Computed values

Ca8LiPd3 in P422 was studied in PBEsol, where its formation energy equals -0.4 eV/atom.
Within r²SCAN+U shifted to the HSE06 gap, K2UI2Br4 in C2/m is found to have a refractive index at 589 nm (along b) of 1.84, a refractive index at 589 nm (at 10° from c) of 1.85 and a refractive index at 589 nm (at 44° from a) of 1.90.
CeCu₂Si₂ in I4/mmm was studied in rVV10, where its isotropic shear modulus equals 70.7 GPa, its isotropic Young's modulus equals 175 GPa, its isotropic Poisson's ratio equals 0.238, its elastic constant C11 equals 201 GPa, its elastic constant C12 equals 49.9 GPa and its elastic constant C13 equals 79.8 GPa.
The Ti$_{Zr}$-Y$_{Zr}$ complex in baddeleyite (zirconium(IV) oxide) was studied in r2SCAN, where its binding energy (positive if they attract) (Ti_Zr(0) + Y_Zr(-1) → Ti_Zr–Y_Zr(-1)) equals 0.16 eV and its binding energy (positive if they attract) (Ti_Zr(-1) + Y_Zr(-1) → Ti_Zr–Y_Zr(-2)) equals -0.11 eV.
Y$_{6}$Bi$_{3}$Sb$_{2}$Te in C2/m, no. 12 was studied in r²SCAN+rVV10, where its interband ε2 (3 eV) equals 12 and its interband ε2 (5 eV) equals 9.7.
Ba$_{4}$Zn in I4/m, no. 87 was studied in HSE06 (remark: without LO-TO splitting), where its highest zone-center phonon equals 93 cm-1.
BN(110) (F$\bar{4}$3m)/MgB$_{7}$(011) (Imma) was studied in r²SCAN+rVV10 with HSE06 band edges, where its valence offset (film less substrate) equals -1.60 eV and its conduction offset (film less substrate) equals 2.04 eV.
The point defect Va$_{Mg}$ in ordered Mg$_{0.25}$Cd$_{0.75}$S in P$\bar{4}$3m, no. 215 (in the growth limit that most favours this defect) was studied in r²SCAN+rVV10 with HSE06 band edges (remark: further charges may be stable), where its formation energy with Fermi level at valence band top (charge +4) equals 0.87 eV, its formation energy with Fermi level at valence band top (charge +3) equals 0.96 eV, its formation energy with Fermi level at valence band top (charge +2) equals 0.99 eV, its formation energy with Fermi level at valence band top (charge 0) equals 2.72 eV, its formation energy with Fermi level at valence band top (charge -1) equals 3.52 eV and its formation energy with Fermi level at valence band top (charge -2) equals 5.01 eV.
La$_{8}$AsP$_{3}$Te$_{4}$ in R$\bar{3}$m, no. 166 was studied in r²SCAN+rVV10, where its width of hyperbolic range equals 0.11 eV and its mean interband ε2 from 800 to 2500 nm equals 5.5.
LiCeClF$_{4}$ in C2/m, no. 12 was studied in r2SCAN, where its hole mass (along c) equals 0.72 m_e.
Within r²SCAN+U, AgCuRuO4 in Imma is found to have a mean Bader charge (Ag) of 0.78 e, a mean Bader charge (Cu) of 1.17 e, a mean Bader charge (Ru) of 2.05 e and a mean Bader charge (O) of -1.00 e.
Within r2SCAN, ScZr$_{2}$As$_{3}$ in C2/m, no. 12 is found to have a plasma frequency of 2.72 eV, a rms Fermi velocity of 4.13 ×10⁵ m/s, a resistivity times mean free path of 28.7 ×10⁻¹⁶ Ω m², a lowest plasma frequency of 2.28 eV, a highest plasma frequency of 3.16 eV and a resistivity times mean free path along best axis of 22.1 ×10⁻¹⁶ Ω m².
Sr2ZnP2 in Cmc21 was studied in r²SCAN+rVV10, where its nearest neighbours (Zn–P) equals 2.46 Å and its nearest neighbours (Sr–P) equals 2.94 Å.
skutterudite NdPt$_{4}$Ge$_{12}$ was studied in r2SCAN, where its colour CIELAB (L*) equals 74, its colour CIELAB (a*) equals 3, its colour CIELAB (b*) equals -8 and its colour CIELAB (C*) equals 9.
Within r2SCAN, FeNi$_{12}$Ga$_{3}$ in P4/mmm, no. 123 (remark: metallic, and in good metals electrons carry most of the heat) is found to have a bulk over shear modulus of 2.10, a longitudinal sound speed of 6.06 km/s, a transverse sound speed of 3.27 km/s, a mean sound speed of 3.65 km/s, a Debye temperature of 488 K and a minimum lattice thermal conductivity of 1.4 W/(m K).
lithium triniobate in P2$_{1}$/c, no. 14 was studied in PBE, where its volume equals 12 Å³/atom. As measured, it has a volume of 11.40 Å³/atom (diffraction).
amorphous silicon titanium oxide (Ti/(Si+Ti) = 0.07) was studied in r2SCAN (remark: a learned potential made the glass), where its static dielectric constant equals 3.892.
Cs$_{2}$NiF$_{5}$ in P4/mmm, no. 123 was studied in r²SCAN+U, where its formation energy equals -2.6 eV/atom.
AcTiO$_{3}$ in Pnma, no. 62 (u: 3.7, j: 0.41, bands: r2scan, kelvin: 600) was studied in r²SCAN+DMFT on the frontier bands at 600 K with U = 3.7 eV and J = 0.41 eV, paramagnetic, where its paramagnet's lasting local moment along one axis by DMFT on the frontier bands equals 1 μB.
The point defect F$_{O}$ in GaAlO$_{3}$ in R32, no. 155 (Wyckoff 9d, x = 0.32, y = 0, z = 0, optimal growth conditions for forming this defect) was studied in r²SCAN with HSE06 band edges (remark: further charges may be stable), where its formation energy with Fermi level at valence band top (charge +1) equals -2.96 eV and its formation energy with Fermi level at valence band top (charge -1) equals 9.00 eV.
CaMgAgY in F-43m (+3.6% uniaxial strain along [110]) was studied in optB88-vdW (remark: without LO-TO splitting), where its highest zone-center phonon equals 238 cm-1.
Within HSE06 + SOC, holes in YIn(PO4)2 in I-4m2 is found to have a Seebeck coefficient at 900 K (doping 1e+18 per cm³) of 855 μV/K, a Seebeck coefficient at 900 K (doping 1e+19 per cm³) of 657 μV/K, a Seebeck coefficient at 900 K (doping 1e+20 per cm³) of 459 μV/K and a Seebeck coefficient at 900 K (doping 1e+21 per cm³) of 267 μV/K.
Within r²SCAN+rVV10, the Re(0001) (P6$_{3}$/mmc)/ZrO$_{2}$(111) (Fm$\bar{3}$m) interface (remark: this method failed a lab check: work of separation) is found to have a work of separation of 1.51 J/m².
Within PBEsol, W2B in I4/mcm is found to have a shear modulus of 168 GPa and a Young's modulus of 434 GPa.